r2SCAN+rVV10 with HSE06 band edges run on Pnma SrZrO3(010) on Fm-3m CaSe(100) finished: valence offset (film less substrate) = -2.61 eV, conduction offset (film less substrate) = -0.153 eV
PET-MAD-S 1.6 (machine-learned potential) run on V6AlSn in P3 finished: formation energy = -0.15 eV/atom
DFT (r2SCAN) run on magnesium selenate (MgSeO4) in Cmcm finished: electron Frohlich coupling = 2.17, electron polaron binding = 147 meV, electron polaron mass = 0.80 m_e, hole Frohlich coupling = 4.78, hole polaron binding = 342 meV, mean longitudinal polar phonon = 66 meV
DFT (r2SCAN) run on YMg2In3 in Pmmm finished: density = 5.60 g/cm³, energy above competing phases = 95 meV/atom, cohesive energy = 2.75 eV/atom, states at Fermi level = 0.41 per eV per atom
r2SCAN+U run on Ca4NiCo3Si8O24 in P1 finished: energy above hull = 0.0 meV/atom, density = 3.76 g/cm³
r2SCAN+rVV10 run on MgZn2O3 in Cmc21 finished: calculated band gap = 2.15 eV [experiment: MgZn2O3 (alloy, P63mc): band gap = 3.99 eV (film, optical transmission)]
HSE06 with spin–orbit coupling run on Bi2MgSnO6 in R3, holes finished: highest power factor over relaxation time (300 K) = 17 ×10¹⁰ W/(m K² s), highest power factor over relaxation time (600 K) = 33 ×10¹⁰ W/(m K² s), highest power factor over relaxation time (900 K) = 36 ×10¹⁰ W/(m K² s)
DFT (r2SCAN) run on Zr5AuBi3 in P63/mcm finished: interband ε2 (0.5 eV) = 65, interband ε2 (0.75 eV) = 44, interband ε2 (1 eV) = 37, interband ε2 (1.25 eV) = 28, interband ε2 (1.5 eV) = 22, interband ε2 (2 eV) = 17
DFT (r2SCAN) run on Ru6AlSi5 in Immm, (100) slab, Ru6AlSi5 termination above Ru6AlSi5 finished: surface energy = 1.96 J/m2
DFT (r2SCAN) run on Y2ZrAu6 in C2/m finished: reflectance (450 nm) = 41 %, reflectance (550 nm) = 49 %, reflectance (633 nm) = 52 %, reflectance (650 nm) = 52 %
DFT (r2SCAN) run on Sr3ScTi2O9 in P-3m1 finished: bulk modulus = 163 GPa
r2SCAN+U run on Na3Mg2WO6 in C2/m finished: calculated band gap = 1.87 eV
DFT (r2SCAN) run on GdIr2B2 in Fddd finished: plasma frequency = 3.90 eV, rms Fermi velocity = 4.29 ×10⁵ m/s, resistivity times mean free path = 15.6 ×10⁻¹⁶ Ω m², lowest plasma frequency = 3.12 eV, highest plasma frequency = 4.91 eV, resistivity times mean free path along best axis = 10.1 ×10⁻¹⁶ Ω m²
DFT (LDA) run on ordered In0.75Ga0.25As0.75Sb0.25 in P4/mmm finished: formation energy = 0.00 eV/atom
HSE06 with spin–orbit coupling run on InAl3Sb4 in P-43m, electrons finished: Seebeck coefficient at 600 K (doping 1e+18 per cm³) = -494 μV/K, Seebeck coefficient at 600 K (doping 1e+19 per cm³) = -304 μV/K, Seebeck coefficient at 600 K (doping 1e+20 per cm³) = -168 μV/K, Seebeck coefficient at 600 K (doping 1e+21 per cm³) = -99 μV/K
DFT (r2SCAN) run on Cr3Si-type Nb3Si, under uniaxial strain of +2.4% in the [001] direction finished: volume = 16.7 Å³/atom [experiment: unstrained Nb3Si (Pm-3m): volume = 18.79 Å³/atom (diffraction)]
r2SCAN+rVV10 run on Fm-3m PbTe(100) on F-43m ScPdSb(100) finished: work of separation = 1.37 J/m², shortest distance across = 2.84 Å, interface dipole = -0.289 eV
MACE-MPA-0 (machine-learned potential) run on Ba4CuAgAu2O8 in I4/mmm finished: volume = 18.4 Å³/atom
DFT (r2SCAN) run on ZnPuF5 in C2/c finished: formation energy = -3.41 eV/atom
HSE06 with spin–orbit coupling run on SrSnP in P4/nmm finished: undoped carriers of each sign (300 K) = 3.4e+21 per cm³, undoped carriers of each sign (600 K) = 3.4e+21 per cm³, undoped carriers of each sign (900 K) = 3.4e+21 per cm³
r2SCAN+rVV10 run on CaGa4O7 in C2/c finished: shear modulus = 35 GPa, Young's modulus = 95 GPa
DFT (r2SCAN) run on V4Mo3Sn in P4/mmm finished: colour CIELAB (L*) = 80, colour CIELAB (a*) = 1, colour CIELAB (b*) = 0.00, colour CIELAB (C*) = 1
SCAN run on chalcopyrite copper indium telluride finished: volume = 29.8 Å³/atom [experiment: volume = 29.33 Å³/atom (diffraction)]
DFT (r2SCAN) run on Ca2LuRuO6 in P21/c finished: distance to the next valence band of its spin = 0.04 eV